DFT results

[r2SCAN+rVV10] Cm2Cu2I in P-6m2: abs(m_s) on Cm (SOC) = 6.73 μ_B
[r2SCAN+U] V3YBa2O11 in P21/c: heat of formation = -3.04 eV per atom
[hybrid DFT (HSE06)] MgAl2GeSe2 in I-4m2: computed electronic band gap = 1.45 eV
[DFT (PBEsol)] Zn2Zr3La2, (11-20)-oriented film, thickness: approx. 8 Å, indexing: ordered cell, substitution: Lu for outermost La: average nearest-neighbour interatomic distance = 2.894 Å, thickness between the outermost atoms = 5.213 Å, separation between a replacement atom and the closest atom in the rest of the thin film = 3.074 Å
[DFT (r2SCAN)] Zn2Ag3Ca2 in C2/m: Ca 3d PDOS at E_F (states/eV/Ca atom) = 0.48, Ag 4d PDOS at E_F (states/eV/Ag atom) = 0.035, Zn 3d PDOS at E_F (states/eV/Zn atom) = 0.005
[hybrid DFT (HSE06)] ZnCu2GeTe2S2 in P21212: computed lowest direct bandgap = 0.86 eV, computed band gap with SOC = 0.76 eV
[DFT (r2SCAN)] MgCaBa in P4/nmm: Re(ε) at 633 nm = -9.0, imaginary part of the dielectric constant at a wavelength of 633 nm = 7.3
[G0W0@r2SCAN (with r2SCAN's spin-orbit coupling added)] Y3SbO7 in Cmcm: computed lowest direct G₀W₀ quasiparticle gap including SOC = 5.77 eV, computed G₀W₀+SOC gap difference E_g(direct) − E_g(fundamental) = 0.26 eV
[r2SCAN+rVV10] film of P63/mmc Pt2B(0001) on Pm-3m ThTe(110): ideal work of separation = 3.03 J/m^2, minimum atom–atom distance between film and substrate = 2.75 Å, work function difference (Pt2B minus ThTe) = 2.75 eV
[r2SCAN+rVV10] indium monobismuthide (InBi) in P4/nmm: electric field gradient (EFG) V_zz at indium nuclei = -2.36 ×10²¹ V/m², In-site field-gradient asymmetry parameter = 0.00, magnitude of e²qQ/h at the In site = 44.1 MHz, maximum indium nuclear quadrupole resonance (NQR) frequency = 7.35 MHz, electric field gradient (EFG) V_zz at bismuth nuclei = -6.69 ×10²¹ V/m², Bi-site field-gradient asymmetry parameter = 0.00
[DFT (r2SCAN)] AmS in Fm-3m: heat of formation = -2.26 eV per atom
[DFT (r2SCAN)] Ga2GeO4F2 in Pnma: electron effective mass m_e* along the b direction = 0.34 m₀, electron effective mass along a = 0.35 m₀, electron effective mass along c = 0.35 m₀
[hybrid DFT (HSE06)] In2Au3Ti in P4/mmm (remark: doubtful: it includes the strain energy of another functional's geometry): heat of formation = -0.25 eV per atom
[DFT (r2SCAN)] In4CuPd2 in R-3m, (10-11) face, slab thickness = 7.3 Å: surface energy σ = 0.75 J/m^2
[DFT (r2SCAN)] BaTe3O7 in P21/c: effective mass of holes at 8° to the bc-plane normal = 12 m₀, hole effective mass along [010] = 14 m₀, m* of holes at 8° from the c-axis = 24 m₀
[DFT (r2SCAN)] La2RhIrB2N2 in P-4m2: shortest B–N bond length = 1.48 Å, shortest Ir–B bond length = 2.22 Å, shortest Rh–B bond length = 2.22 Å, shortest La–N bond length = 2.50 Å
[DFT (PBEsol)] SnZrBa2O6 in Fm-3m, external pressure of 1.5 GPa: computed minimum direct band gap = 4.320 eV [observed: BaZr0.5Sn0.5O3 (alloy, Pm-3m) at ambient pressure: band gap = 4.2 eV (UV-vis diffuse reflectance at room temperature)]
[r2SCAN with spin–orbit coupling] Sc2Ni9Sn in P4/mmm: spin contribution to the magnetization = 0.11 T
[hybrid DFT (HSE06)] Li2Au2SeS in C2/m, 2 + 2 superlattice: crystallographic density D_x = 5.993 g/cm³, average nearest-neighbour interatomic distance = 2.403 Å, lattice parameter a = 10.60 Å, lattice parameter b = 4.630 Å, unit cell dimension c = 11.72 Å, lattice angle β of the conventional cell = 90.21 deg
[r2SCAN+U] MnIn(BO3)2 in P-1: linear pressure coefficient of E_g = -2.2 meV/GPa, computed V(dE_g/dV) = 0.34 eV, computed dE_g^dir/d ln V = 0.30 eV, logarithmic derivative of the magnetic moment with respect to volume = 0.29, B = 157 GPa
[DFT (PBEsol)] ZnIr2Hf in P4/mmm: direction-averaged resistivity scaling figure of merit (ρ_0λ) = 24.18 10⁻¹⁶ Ω m², (ρλ)_ab = 27.77 10⁻¹⁶ Ω m², bulk resistivity × MFP, c direction = 19.21 10⁻¹⁶ Ω m², Poisson's ratio from the Hill-averaged bulk and shear moduli = 0.327, aggregate compressional wave velocity V_P = 4.532 km s⁻¹, transverse elastic wave velocity in the polycrystal = 2.297 km s⁻¹
[DFT (r2SCAN)] Zn2Co6CN in P4/mmm: 3d orbital population per Co atom (occupied states) = 7.8, Co 3d-band center vs. E_F (occupied states) = -2.03 eV, 3d orbital population per Zn atom (occupied states) = 10, Zn 3d-band center vs. E_F (occupied states) = -7.10 eV, 2p orbital population per C atom (occupied states) = 3.5, C 2p-band center vs. E_F (occupied states) = -5.74 eV
[HSE06 with spin–orbit coupling] lanthanum diarsenide (LaAs2) in P21/c: undoped electrical conductivity over relaxation time at 300 K = 0.0016 ×10¹⁸ per Ω m s, undoped electrical conductivity over relaxation time at 600 K = 0.16 ×10¹⁸ per Ω m s, undoped electrical conductivity over relaxation time at 900 K = 0.96 ×10¹⁸ per Ω m s
[r2SCAN+rVV10] Fm-3m HfN(100) on P63mc BeO(11-20) (remark: this method failed a lab check: work of separation): ideal work of separation = 2.67 J/m^2